DFT results

sodium aluminum dioxide (space group Pna2₁, No. 33) by DD-r²SCANH -> calculated band gap 8.12 eV
KNa3I4 (space group Pm-3m) by HSE06 -> calculated band gap 4.60 eV
Ni₈O₉ (nickel oxide) (space group I4/mmm, No. 139) by r²SCAN+U -> calculated band gap 0.00 eV
alpha-SnS (space group Pnma) by HSE06 with spin-orbit coupling -> calculated band gap 1.10 eV [measured: band gap = 1.06 eV (single crystal, XPS and inverse photoemission)]
vacancy-ordered double perovskite Cs₂PdI₆ by HSE06 -> calculated band gap 0.53 eV
β-BaCu₂S₂, -3% biaxial strain in the (001) plane by PBEsol -> calculated band gap 0.21 eV [measured: unstrained BaCu2S2 (phase not stated): band gap = 2.3 eV]
digold sulfide (space group Pn-3m, No. 224), at 1 GPa by rSCAN -> calculated band gap 2.39 eV
In₂Ga₂AsSb₃ (space group Pmm2, No. 25) by PBEsol -> calculated band gap 0.00 eV